Simulation summary

trigonal Ca2Pt7Si12 (P-3) | r²SCAN | volume: 16.2 Å^3/atom
triclinic C15H16N2S (P-1) | r²SCAN+rVV10 | volume: 9.4 Å^3/atom
CaGaTi(PO4)3 (R3c) | r²SCAN+U | volume: 12.6 Å^3/atom
YTaF8 (P21) | HSE06+D3 | volume: 17.1 Å^3/atom
Pd25Ge9 (P-3) | r²SCAN | volume: 14.9 Å^3/atom
orthorhombic Sn2OClF (Cmme) | r²SCAN | volume: 19.5 Å^3/atom
BC8 elemental silicon, +1.2% uniaxial strain along [111] | vdW-DF3-opt1 | volume: 18.5 Å^3/atom [measured: unstrained Si (Ia-3): volume 18.26 Å³/atom (diffraction)]
orthorhombic Sc2TiPd3 (Cmmm) | HSE03 | volume: 17.4 Å^3/atom
Si5Te6 (R-3m) | r²SCAN+D4 | volume: 25.0 Å^3/atom
CaIr4Si2 (P42/mnm) | r²SCAN | volume: 15.7 Å^3/atom
CaLaNiCu (Amm2), -3% uniaxial strain along [001] | GGA-PBEsol | volume: 22.0 Å^3/atom
bonattite (CuSO4·3H2O) | r²SCAN | volume: 8.8 Å^3/atom [measured: volume 8.83 Å³/atom (100 K, diffraction)]
rhombohedral Ta3Nb4Ni6 (R-3m) | r²SCAN | volume: 14.3 Å^3/atom
tetragonal HfFeBC (P4/nmm) | r²SCAN | volume: 10.6 Å^3/atom
tetragonal Cu2Au4Al (I4/mmm) | r²SCAN | volume: 16.4 Å^3/atom
ZrSn2S2Se4 (P3m1) | r²SCAN+D3(BJ) | volume: 25.0 Å^3/atom